Simulation summary

Task: estimate the r2SCAN+SOC result for Ge4MoV (#67) (superlattice with a 2 + 2 repeat).
Answer: volume 14.8 Å³ per atom

Task: estimate the r2SCAN+U+rVV10 result for SrFe2I8 (C2/m).
Answer: volume 42.8 Å³ per atom

Q: What does DFT-r2SCAN give for Cr4NbTi (#216)?
A: The volume is 13.5 Å³ per atom.

Q: What does DFT-r2SCAN give for IrMo4Ta5 (#123)?
A: The volume is 16.6 Å³ per atom.

Q: What does DFT (LDA) give for ClI5P3Rh3 (#157)?
A: The volume is 23.4 Å³ per atom.

Q: What does DFT-r2SCAN give for GaMg5Pt4 (#123)?
A: The volume is 16.0 Å³ per atom.

Task: estimate the DFT-r2SCAN result for LaMgRhSi2 (#119).
Answer: volume 18.9 Å³ per atom

Task: estimate the DFT-PBEsol result for Al3BGa3Sb7 (#160).
Answer: volume 27.4 Å³ per atom

Task: estimate the DFT-r2SCAN result for Al10Mn3 (#194).
Answer: volume 14.8 Å³ per atom

Task: estimate the PET-OMAD-S (machine-learned potential) result for ordered Sr0.5Ca0.5Se2 (#125).
Answer: volume 25.0 Å³ per atom

Q: What does DFT (LDA) give for gamma-AlTi (#123) (+1.5% [110] uniaxial strain)?
A: The volume is 15.4 Å³ per atom.

Q: What does MS-PBEl give for Bi2LaSi (#123)?
A: The volume is 27.4 Å³ per atom.

Q: What does r2SCAN+rVV10 give for PbBi30TcSe40S8 (P1)?
A: The volume is 29.6 Å³ per atom.

Q: What does DFT-r2SCAN give for IInO6Ra (#149)?
A: The volume is 16.8 Å³ per atom.

Task: estimate the DFT-r2SCAN result for CeO6Ti2 (#162).
Answer: volume 12.1 Å³ per atom
In experiments on CeO6Ti2 (C2/c), the volume is 12.28 Å³/atom (diffraction).

Q: What does r2SCAN+rVV10 give for BiCo2Sc5 (#123)?
A: The volume is 19.7 Å³ per atom.

Task: estimate the HSE06+D3(BJ) result for HNbS2 (#160).
Answer: volume 14.0 Å³ per atom

Task: estimate the SevenNet-l3i5+D3(BJ) (machine-learned potential) result for Be2S4SeZn3 (#119).
Answer: volume 17.8 Å³ per atom

Q: What does PET-MAD-S 1.6 (machine-learned potential) give for BaFScSi (#129)?
A: The volume is 25.5 Å³ per atom.

Task: estimate the DFT-r2SCAN result for a random mixed crystal of Nb0.5Sc0.5B2 (#191).
Answer: volume 9.5 Å³ per atom

Task: estimate the SevenNet-l3i5+D3(BJ) (machine-learned potential) result for Sr2OIBr (Ima2).
Answer: volume 29.3 Å³ per atom

Task: estimate the DFT-r2SCAN result for Ag3CrO4 (C2).
Answer: volume 14.5 Å³ per atom

Q: What does DFT-PBEsol give for CsFH2Sr (#123)?
A: The volume is 21.8 Å³ per atom.

Task: estimate the r2SCAN+U+rVV10 result for FeO6Sb2Sc (#2).
Answer: volume 14.1 Å³ per atom